Simulation summary

According to r²SCAN+rVV10, Ba1 Se3 Zr1 [Cmc2_1, No. 36] has a net magnetization of 0.0 μB/atom. At the HSE level, Rb2PtH3At3 [P31m] shows a calculated direct band gap of 3.85 eV. Experimentally, Ca1 Na2 O4 Si1 (P213) has a density of 2.79 g/cm³ (isometric). At the r²SCAN level, Ca1 Na2 O4 Si1 [P2_13, No. 198] shows a D_calc of 2.89 g/cm3, a formation energy with respect to competing phases of 65 meV/atom and a cohesion energy of 5.20 eV atom⁻¹. At the at 0 K, r²SCAN+rVV10 level, La1 Li1 S4 Si1 [Ama2, No. 40] shows a largest clamped electro-optic coefficient of 2.86 pm/V, a maximum clamped electro-optic figure of merit n³r of 33.9 pm/V and a maximum clamped EO figure of merit n³r/εr (εr in the field direction) of 3.12 pm/V. In experiments on Mg1 O1 (Fm-3m), the volume is 9.28 Å³/atom (77 K, diffraction). At the r²SCAN+D4 level, Mg1 O1 shows a volume per atom of 9 Å³ per atom. According to r²SCAN, KAgCuF6 [C2/c] has a D_calc of 4.07 g/cm3 and a cohesion energy of 3.34 eV atom⁻¹. According to rev-vdW-DF2, As1 Nb1 P1 [Cm, No. 8] has an energy relative to the composition-weighted average of NbAs2 and NbP2 in their C2/m forms of 20.34 meV/atom. According to PET-MAD-S 1.6 (machine-learned potential), Al1 Rh1 Ta1 Ti1 [P4mm, No. 99] (remark: without LO-TO splitting) has a highest phonon wavenumber at q = 0 (without LO–TO splitting) of 324 1/cm. According to r²SCAN, K2 Mg1 O12 V4 [P2_13, No. 198] has a D_calc of 3.06 g/cm3, a formation energy with respect to competing phases of 44 meV/atom and a cohesion energy of 5.52 eV atom⁻¹. At the r²SCAN level, Ag1 P1 Pd5 [P4/mmm, No. 123] shows a D_calc of 10.42 g/cm3, a formation energy with respect to competing phases of 6 meV/atom, a cohesion energy of 4.15 eV atom⁻¹ and a DOS(EF) of 0.38 per eV per atom. According to a constant relaxation time in r²SCAN with spin-orbit coupling, Br3 Ca1 Ga1 Te1 [P3m1, No. 156] (temperature: 300, doping: 19) has a thermopower at n = 10¹⁹ cm⁻³ and T = 300 K within the constant scattering time approximation of -325 μV K⁻¹ and a Seebeck coefficient at 300 K and a hole concentration of 10¹⁹ cm⁻³ in the constant relaxation time approximation of 236 μV K⁻¹. According to HSE06 with spin-orbit coupling, Ag4 I4 Pb1 S1 [P3m1, No. 156] has an overall single-axis fraction of the CBM spin texture (HSE06) of 50 %, an offset of the smallest direct gap above the band gap from the HSE06 hybrid functional with spin-orbit interaction of 0.01 eV and a valley splitting at the valence band maximum (HSE06) of 0.000 meV. According to rev-vdW-DF2, vacancy-ordered double perovskite Cs2PdBr6 has a volume per atom of 33 Å³ per atom. According to r²SCAN+rVV10, I6 Sn1 Sr2 [P-3m1, No. 164] has a D_calc of 4.46 g/cm3, a formation energy with respect to competing phases of 15 meV/atom and a cohesion energy of 3.24 eV atom⁻¹. At the GGA-PBE level, B3 Ir5 Sc1 V1 [Cmmm, No. 65] shows a volume per atom of 13 Å³ per atom. According to r²SCAN, CeOsGa [P4/nmm] (no spin) has a calculated bandgap of 0.0 eV. According to r²SCAN, Cu1 Sr1 [P6_3/mmc, No. 194] has a formation energy per atom of -0.1 eV atom⁻¹. At the r²SCAN level, Al1 K2 S4 Tl1 [I-4, No. 82] shows a D_calc of 3.31 g/cm3, a formation energy with respect to competing phases of 38 meV/atom and a cohesion energy of 3.52 eV atom⁻¹. In the lab, In1 Na1 O2 (R-3m) shows a band gap of 3.9 eV (rhombohedral delafossite, powder, diffuse reflectance spectroscopy). According to HSE, In1 Na1 O2 [R-3m, No. 166] has a calculated direct band gap of 3.67 eV. At the MACE-MPA-0 (machine-learned potential) level, C11b Ti2Pd (under biaxial strain of -1.5% in the (001) plane) (remark: without LO-TO splitting) shows a highest phonon wavenumber at q = 0 (without LO–TO splitting) of 326 1/cm. According to DFT-LDA, α-Ta2C [P-3m1] (at 6 GPa) has a lowest zone-center optical phonon frequency (negative if imaginary) of 135.0 1/cm. At the r²SCAN level, Na15 P3 U2 [P-3m1, No. 164] shows a volume per atom of 36 Å³ per atom. According to r²SCAN, Ag2 Mg1 Pd4 Pr2 [C2/m, No. 12] has a volume per atom of 20 Å³ per atom. At the GGA-PBEsol level, Ca8 P1 Sr1 [P-3m1, No. 164] (wavelength: 532, thickness: 10) shows a 532 nm reflectivity contrast between light polarizations of 6 points.